Q: What does r2SCAN meta-GGA give for tetragonal Cr2Pt9In (P4/mmm)?
A: The magnetic moment per atom is 0.00 μB per atom.

Q: What does r²SCAN+rVV10 give for tetragonal K4ZrTe4 (P42/nmc)?
A: The √⟨u²⟩ per Cartesian component for K at 0 K is 0.072 Å, the √⟨u²⟩ per Cartesian component for Zr at 0 K is 0.043 Å and the √⟨u²⟩ per Cartesian component for Te at 0 K is 0.051 Å.

Q: What does r2SCAN meta-GGA give for tetragonal CoRhP (P4/nmm)?
A: The electric field gradient Vzz at Co is 0.65 ×10²¹ V/m², the asymmetry parameter of the electric field gradient at Co is 0.00, the Co NQCC (absolute value) is 6.59 MHz, the highest-frequency Co NQR line is 1.41 MHz, the electric field gradient Vzz at Rh is -1.15 ×10²¹ V/m² and the asymmetry parameter of the electric field gradient at Rh is 0.00.

Task: estimate the r²SCAN with HSE06 band edges result for NiSi2/Si(110), with segregated S (remark: this method failed its lab check).
Answer: φBn 0.29 eV and φBp 0.83 eV

Q: What does HSE06 hybrid DFT give for the V_Sn defect in orthorhombic Ti3Sn7O20 (Cmmm) (4l site at (0, 0.5, 0.1))?
A: The ε(+1/0) − Ev is 1.35 eV, the Ec − ε(+1/0) is 2.36 eV, the ε(0/−1) − Ev is 1.43 eV and the Ec − ε(0/−1) is 2.28 eV.

Q: What does r²SCAN+rVV10 give for C20H20Cu5N6O14 (P-1)?
A: The paramagnetic Curie temperature θp is -197 K.

Task: estimate the r2SCAN meta-GGA result for orthorhombic La2Ag2In (Cmmm).
Answer: electric field gradient Vzz at La -6.00 ×10²¹ V/m², asymmetry parameter of the electric field gradient at La 0.81, La NQCC (absolute value) 29.9 MHz, highest-frequency La NQR line 5.95 MHz, electric field gradient Vzz at Ag 10.9 ×10²¹ V/m² and asymmetry parameter of the electric field gradient at Ag 0.20

Q: What does B3LYP give for Be3HgS3Se (P3m1)?
A: The theoretical band gap is 2.37 eV.

Task: estimate the DFT (PBEsol) result for orthorhombic Rb2K2SrCa3Sb4 (Fmm2).
Answer: theoretical band gap 1.47 eV

Task: estimate the r²SCAN+rVV10 result for Bi2OSe2 (P4/nmm).
Answer: effective mass of conduction electrons within the a–b plane 0.14 m_0

Q: What does r2SCAN meta-GGA give for orthorhombic LaMn6Ge6 (Amm2)?
A: The average Bader volume per La atom is 20.2 Å³, the average Bader volume per Mn atom is 12.8 Å³ and the average Bader volume per Ge atom is 19.8 Å³.

Task: estimate the r²SCAN+rVV10 result for trigonal Bi2Ge2Se5 (P-3m1).
Answer: average Bader volume per Bi atom 23.9 Å³, average Bader volume per Ge atom 18.2 Å³ and average Bader volume per Se atom 29.7 Å³

Q: What does HLE17 give for tetragonal Y3Sc2InN6 (P4/mmm)?
A: The hole effective mass (harmonic mean over directions) is 0.442 m_0.

Q: What does r2SCAN meta-GGA give for cubic NbCoIrGa (F-43m)?
A: The site-resolved magnetic moment (Nb) is 0.11 Bohr magnetons, the site-resolved magnetic moment (Co) is 1.74 Bohr magnetons and the site-resolved magnetic moment (Ir) is 0.19 Bohr magnetons.

Task: estimate the r2SCAN meta-GGA result for hexagonal Ti4AuC2As (P-6m2) (uniaxially strained by +4.5% along [11-20]).
Answer: near-Fermi-level density of states (DOS, window half-width ≈ 0.2 eV) 0.656 states/eV per atom, strain energy Es 14.52 meV/atom and σ (uniaxial, tension positive) 7.896 GPa

Q: What does vdW-DF-cx give for monoclinic BaCO3 (pressurized to 8 GPa)?
A: The V/N is 11.9 A^3/atom.
Experimentally, BaCO3 (Pnma) at ambient pressure has a volume of 15.23 Å³/atom (diffraction).

Task: estimate the r²SCAN+rVV10 result for MgZn4Te5 (P3m1).
Answer: bulk/shear modulus ratio 2.32, longitudinal wave speed cL 3.81 km/s, transverse sound velocity 2.00 km/s, vm 2.23 km/s, θD 216 K and κL,min 0.46 W m-1 K-1

Task: estimate the r2SCAN meta-GGA result for monoclinic KAuH2F8 (C2/m).
Answer: electron m* (∥ b) 5.1 m_0 and conduction-band effective mass along a 8.1 m_0

Q: What does r²SCAN+U give for monoclinic Fe7Si4O16 (P21/c)?
A: The formation energy per atom is -2.25 eV per atom.

Q: What does r2SCAN meta-GGA give for cubic V3Sn (Pm-3n)?
A: The V-projected ⟨ωph⟩ is 210 cm⁻¹ and the Sn-projected ⟨ωph⟩ is 157 cm⁻¹.

Task: estimate the r²SCAN and r²SCAN+rVV10 result for orthorhombic RbAuSe (Cmcm).
Answer: static dielectric constant 7.3

Task: estimate the r2SCAN meta-GGA result for tetragonal YbCu4Al8 (I4/mmm).
Answer: stiffness matrix element C11 210 GPa, stiffness matrix element C12 69.1 GPa, stiffness matrix element C13 55.7 GPa, stiffness matrix element C33 217 GPa, stiffness matrix element C44 72.1 GPa and stiffness matrix element C66 81.7 GPa

Q: What does r²SCAN+rVV10 shifted to the HSE06 gap give for triclinic C10H8N2O6V2Zn (P-1)?
A: The refractive index at 589 nm in a direction 36° from the b axis is 1.81, the n at 589 nm along the indicatrix axis 33° from the crystallographic c axis is 2.06 and the refractive index at 589 nm for light polarized at 46° to a is 2.24.

Q: What does r2SCAN meta-GGA give for orthorhombic Sn2As3P (Imm2)?
A: The bulk modulus K is 25 GPa.

Q: What does r²SCAN + spin-orbit coupling give for conduction-band electrons in orthorhombic BaVN2 (Cmce) (remark: The undoped crystal's own electrons and holes change the coefficient by 10 μV/K or more up to 10¹⁸ per cm³ at 300 K, up to 10²⁰ at 600 K and up to 10²¹ at 900 K, and the second set's often at heavier doping and lower temperature too. Those values hang on the gap, and on giving electrons and holes the same relaxation time. r2SCAN usually makes a gap too narrow)?
A: The S at carrier concentration 1e+18 cm⁻³ and T = 600 K is -67 μV/K, the S at carrier concentration 1e+19 cm⁻³ and T = 600 K is -133 μV/K, the S at carrier concentration 1e+20 cm⁻³ and T = 600 K is -351 μV/K and the S at carrier concentration 1e+21 cm⁻³ and T = 600 K is -208 μV/K.

Task: estimate the r²SCAN+SOC result for tetragonal Y3PdAg2 (P4/mmm) (pressurized to 1 GPa).
Answer: theoretical band gap 0.00 eV

Task: estimate the DFT (PBEsol) result for monoclinic HfTi2CrC4(010) surface (C2/m) (slab thickness = 7.7 Å).
Answer: surface energy 3.19 J/m2

Task: estimate the r2SCAN meta-GGA result for CuZnCr4Se8 (F-43m).
Answer: shear modulus of elasticity 29.1 GPa, elastic modulus 77.7 GPa, Poisson's ratio ν 0.34, ρ_calc 5.62 g/cm³, B 78.7 GPa and AU 0.02

Task: estimate the r²SCAN+rVV10 result for Cs3CeY2Te6 (C2/m).
Answer: absolute value of the spin moment μS at the Ce site (SOC included) 1.03 Bohr magnetons and total ms (with SOC) 0.99 μB per formula unit

Task: estimate the MS-PBEl result for triclinic Ta4W4TiRu (P-1).
Answer: V/N 16.3 A^3/atom

Q: What does r2SCAN meta-GGA give for Cu7Ge (Fm-3m)?
A: The electron-phonon coupling parameter λep is 0.21, the proportion of the total e-ph coupling strength λ carried by the three lowest-lying branches is 25 %, the SC transition temperature (Tc) is 0.00 K, the anisotropic superconducting transition temperature is 0.00 K, the phonon-enhanced Sommerfeld coefficient is 5.2 mJ/(K² mol of formula units) and the electronic density of states N(EF) for both spin directions is 0.23 per eV per atom.

Task: estimate the r²SCAN+rVV10 result for orthorhombic Y2FeC (Immm).
Answer: theoretical band gap 0.00 eV